Calculated properties

r2SCAN meta-GGA predicts that Sc2Pd5Ge3 in Cmc2_1, no. 36 has a volume of 16.4 Å3/atom.

r2SCAN+rVV10 predicts that SiNCl in Pca2_1, no. 29 has a volume of 17.4 Å3/atom.

r2SCAN+rVV10 gives Tl2CdSnTe4 in I-42m, no. 121 a volume of 32.7 Å3/atom. As measured, it has a volume of 32.02 Å³/atom (175 K, diffraction).

r2SCAN meta-GGA gives SrAg2InS4 in I-42m, no. 121 a volume of 23.0 Å3/atom.